First-principles data

Within r²SCAN+U and HSE06, FeTi3Sn2(PO4)6 (P1) is found to have a static dielectric constant κ of 12.6. NaAlS2 (I-42d) was studied in r²SCAN, where its static dielectric constant κ equals 7.1. SrCaNF (R3m) was studied in r²SCAN, where its static dielectric constant κ equals 18.7. Al5As2P3 (R3m) (+1.5% biaxial strain in the (0001) plane) was studied in r²SCAN, where its static dielectric constant κ equals 9.9. Within r²SCAN, Zn2PN3 (Cmc2_1) (-2% biaxial strain in the (010) plane) is found to have a static dielectric constant κ of 10.1. TiO2-II (Pbcn) was studied in r²SCAN, where its static dielectric constant κ equals 64.8. Experiment gives TiO2 (rutile, P42/mnm) a static permittivity of 100 (ceramic). Within PBEsol, CsCaP (P4/nmm) (+0.5% biaxial strain in the (001) plane) is found to have a static dielectric constant κ of 13.1. Within PBEsol, Fr2NaGaCl6 (Fm-3m) is found to have a static dielectric constant κ of 8.2. Within r²SCAN, Li6UO6 (R-3m) (+1% uniaxial strain along [1-100]) is found to have a static dielectric constant κ of 6.7. InCuSnS3 (P21/m) was studied in r²SCAN (remark: doubtful), where its static dielectric constant κ equals 34.5. Within r²SCAN and r²SCAN+rVV10, Ba5As2O2 (Ima2) is found to have a static dielectric constant κ of 22.3. In3PO4 (P63) was studied in r²SCAN, where its static dielectric constant κ equals 19.6. MnV5O12 (Pm) was studied in r²SCAN+U, with HSE06's ε∞, where its static dielectric constant κ equals 138.9. LiHC2O2 (P-1) was studied in r²SCAN, where its static dielectric constant κ equals 4.4. KPrSiS4 (P2_1) was studied in r²SCAN and r²SCAN+rVV10, where its static dielectric constant κ equals 9.6. Within r²SCAN, Na5Y4Si4O16F (I-4) is found to have a static dielectric constant κ of 11.5. Within PBEsol, ScAl3Ga2N6 (P3m1) is found to have a static dielectric constant κ of 10.3. Within r²SCAN+rVV10 and HSE06, Ag(AsF6)2 (P-1) is found to have a static dielectric constant κ of 4.5. Within r²SCAN and r²SCAN+rVV10, NbBr4 (C2/m) is found to have a static dielectric constant κ of 7.8. La4N2Te2S (C2/m) was studied in r²SCAN and r²SCAN+rVV10, where its static dielectric constant κ equals 20.2. CsMg2Cd2As3 (Pmmm) was studied in PBEsol (remark: doubtful), where its static dielectric constant κ equals 18.6. Within r²SCAN+U and HSE06, KFe(HPO3)2 (P6_3mc) is found to have a static dielectric constant κ of 7.9. Mg2SnGeP4 (I-4) was studied in PBEsol, where its static dielectric constant κ equals 12.1. Within PBEsol, CdZn6Se7 (R3m) (remark: doubtful) is found to have a static dielectric constant κ of 10.6. Within r²SCAN, Na5VO5 (Pbcm) is found to have a static dielectric constant κ of 7.1. Within r²SCAN, Sc3InS6 (R3) is found to have a static dielectric constant κ of 20.8. Within r²SCAN+U and HSE06, CaNi3(CO3)4 (R32) is found to have a static dielectric constant κ of 8.8. NiSb2O4 (P4_2/mbc) was studied in r²SCAN+U and HSE06, where its static dielectric constant κ equals 9.5. Within revPBE+D3, hexagonal YInO3 (P6_3cm) is found to have a static dielectric constant κ of 13.7. As measured, it has a static permittivity of 10 (295 K, impedance spectroscopy). Within r²SCAN, Cu2InGaSe4 (I-4) is found to have a static dielectric constant κ of 13.3. Within r²SCAN and r²SCAN+rVV10, AgIn5S8 (P-42m) is found to have a static dielectric constant κ of 10.0. KLiSn2Br6 (R3) was studied in r²SCAN, where its static dielectric constant κ equals 13.5.